Compound & Space group & System & Functional & Result & expt. \\
\hline
H2Al2SO3 & - & neutral O vacancy (site 3 of 3) in a sheet, 32-atom cell & HSE06@PBE & theoretical max. energy gap near EF 2.882 eV; theoretical electronic gap between occupied and empty levels 2.882 eV & - \\
AsFeSe & P2/m & - & DFT (r2SCAN) & ρ_calc 7.17 g/cm^3; crystal binding energy relative to isolated atoms 3.55 eV per atom; electronic DOS g(EF) 0.141 per eV per atom & AsFeSe (arsenopyrite type, P21/c): density 7.24 g/cm³ (298 K, X-ray density) \\
CaCuS3Y & Cmcm & - & hybrid DFT (HSE06) & theoretical energy band gap 2.08 eV & - \\
γ-TiCu & P4/nmm & +2% biaxial strain in the (001) plane & EAM (force field) & V/N 15.0 Å³/atom & unstrained TiCu (P4/nmm): volume 14.22 Å³/atom (diffraction) \\
rocksalt lanthanum monotelluride & Fm-3m & - & PBEsol, Reuss's bound at 300 K & Reuss lower bound on the bulk modulus at T = 300 K from GGA-PBEsol 59 GPa & bulk modulus 60.6 GPa \\
zinc monoxide & - & (0001)-plane biaxial strain: -2.25%, cell clamped out of plane & GW (G0W0 from PBE) & theoretical energy band gap 2.13 eV & unstrained ZnO (wurtzite, P63mc): band gap 3.35 eV (300 K, direct) \\
C5Th7 & Immm & - & DFT (r2SCAN) & ρ_calc 10.45 g/cm^3; crystal binding energy relative to isolated atoms 6.99 eV per atom; electronic DOS g(EF) 0.64 per eV per atom & - \\
ZnCd3Se4 & P-43m & - & PET-OMAD-S (machine-learned potential) & Hill shear modulus 18.16 GPa; Young's modulus (Voigt–Reuss–Hill average) 48.98 GPa; highest zone-center phonon frequency of the computed cell 194.6 cm^-1; alloy formation enthalpy from the F-43m parent compounds ZnSe and CdSe 7.345 meV/atom; Poisson's ratio (Voigt–Reuss–Hill average) 0.349; longitudinal wave velocity of the polycrystalline aggregate 3.734 km s⁻¹ & - \\
Cs2Cu3P2Rb & R-3m & temperature: 300 & Boltzmann equation in PET-MAD, on a structure that the potential relaxed and DFT didn't & relative coherence contribution to the lattice thermal conductivity at 300 K (BTE, machine-learned potential) 24 %; fractional four-phonon scattering rate Γ4/Γ_tot of heat-carrying phonons at 300 K from the Boltzmann transport equation (BTE) using an ML interatomic potential 12 %; Λ at κ_cum/κL = 0.5 (MLP-based phonon BTE, 300 K) 3.7 nm & - \\
barium disulfide & C2/c & (010) facet, thickness t = 4.8 Å & PBE+D4 & surface electron affinity 3.43 eV & - \\
SrZrPt & F-43m & - & DFT (r2SCAN) & V/N 26.9 Å³/atom & - \\
C2SiW & P3m1 & - & PET-OMAD-S (machine-learned potential) & heat of formation 0.32 eV per atom & - \\